Calculated properties

| Crystal | Space group | Case | Theory | Result | experimental value |
|---|---|---|---|---|---|
| Gd2OsB6 | Pmma, #51 | - | GGA-PBE | G-modulus 173.4 GPa; Young's modulus E 404 GPa | - |
| Sr3La2I6Br6 | P6/m, #175 | - | r2SCAN+rVV10 | heat of formation -1.99 eV atom⁻¹ | - |
| YPd3S4 | Pm-3n, #223 | - | r2SCAN meta-GGA | volume 18.6 Å³/atom | - |
| beta-H2CdO2 | - | biaxially strained by -1.6% in the (0001) plane | GW (G0W0 from PBE) | theoretical bandgap energy 3.43 eV | H2CdO2 (P-3m1): band gap 4.45 eV (nanostructure, 40 nm, optical absorption) |
| ordered AlP0.5Sb0.5 | P3m1, #156 | biaxially strained by -4.5% in the (0001) plane | GGA-PBEsol | a-axis length 3.911 Å; c lattice constant 6.940 Å; crystallographic density D_x 3.734 g/cm³; mean nearest-neighbour (NN) spacing 2.414 Å; shortest Al–X distance (X in the first shell) 2.365 Å; largest Al–ligand distance in the first coordination shell 2.646 Å | - |
| Co4F15 | P1, #1 | - | r2SCAN+U | volume 14.4 Å³/atom | - |
| Sc2CS | P3m1, #156 | - | GGA-PBE | a-axis length 3.803 Å; c lattice constant 6.399 Å; crystallographic density D_x 2.777 g/cm³; mean nearest-neighbour (NN) spacing 2.210 Å; shortest C–X distance (X in the first shell) 2.050 Å; largest C–ligand distance in the first coordination shell 2.265 Å | - |
| Sr3Pt2Bi2I | P63/mmc, #194 | - | r2SCAN+rVV10 | maximum plasma frequency over all directions 3.33 eV; ratio of the second-smallest to the smallest plasma frequency 8.0 | - |
| LaScO3 | P-6m2, #187 | - | DFT-LDA | lowest zone-center optical phonon frequency (negative if imaginary) 121.6 cm^-1; mean electronic dielectric constant ε_∞ 4.036; isotropically averaged refractive index n(λ → ∞) 2.009 | LaScO3 (Pnma): refractive index 2.15 (film, ellipsometry at 400 nm) |
| YbScIr4 | F-43m, #216 | - | r2SCAN meta-GGA | crystallographic density D_x 16.00 g/cm³; cohesive energy E_c 6.52 eV atom⁻¹; DOS at E_F 1.28 per eV per atom | - |
| MgGeN2 | I-42d, #122 | - | DD-RSH-CAM with spin-orbit coupling | theoretical bandgap energy 4.65 eV | MgGeN2 (Pna21): band gap 4.28 eV (film, optical transmittance) |
| MgLi2O2 | P-3m1, #164 | - | PBE+D4 | elastic stiffness constant C13 51.39 GPa; elastic stiffness constant C33 196.4 GPa; elastic stiffness constant C44 96.07 GPa; polycrystalline Poisson's ratio ν (Hill average) 0.193; longitudinal sound velocity v_l (polycrystalline) 9.077 km s⁻¹; transverse elastic wave velocity in the polycrystal 5.600 km s⁻¹ | - |